- FeCoPd3Ge3 [P-31m]: r²SCAN calculated E_g 0.00 eV
- BiGaCr2S6 [P21/m], T/K = 600: r²SCAN κ_ph 3.0 W/m·K, lattice thermal conductivity κ_l in the absence of isotopic disorder 3.1 W/m·K, κ_L at 100 nm grain size 2.4 W/m·K, phononic thermal diffusivity 1.6 mm²/s, C_V per unit volume 1.95 MJ/(m³ K), heat-capacity-weighted relative anharmonic linewidth (% of phonon frequency) 2.0
- HfRhAu2 [P4/nmm]: r²SCAN unscreened free-electron (Drude) plasma energy 5.00 eV, lowest plasmon energy 11.97 eV, solar absorptance of an opaque sample 45 %, visible light transmission (VLT) through a 10 nm film 24 %, hyperbolic window width 0.00 eV, mean imaginary part of the interband dielectric function from 800 to 2500 nm 25
- PdPtZn [Cm]: r²SCAN ε_2^inter(3 eV) 9.9, ε_2^inter(5 eV) 5.9
- Sc2Mn3Co(112) surface [Cmcm]: r²SCAN surface formation energy 1.79 J/m²
- HfTi2Pd4Sb4(110) surface [I-42m], top layer HfPd2Sb2, then Pd, from the bulk band edges: HSE06 surface EA 3.92 eV
- BiInS3 [Pnma]: vdW-DF-cx calculated E_g 1.36 eV [measured: BiInS3 (Pnma): band gap = 1.3 eV (film, 500 nm, optical absorption)]
- Sr3InN [Pm-3m]: r2SCAN+rVV10 V_zz(Sr) -19.6 ×10²¹ V/m², Sr-site field-gradient asymmetry parameter 0.00, abs(C_Q) for Sr 145 MHz, maximum strontium nuclear quadrupole resonance (NQR) frequency 24.1 MHz, V_zz(In) 12.0 ×10²¹ V/m², In-site field-gradient asymmetry parameter 0.00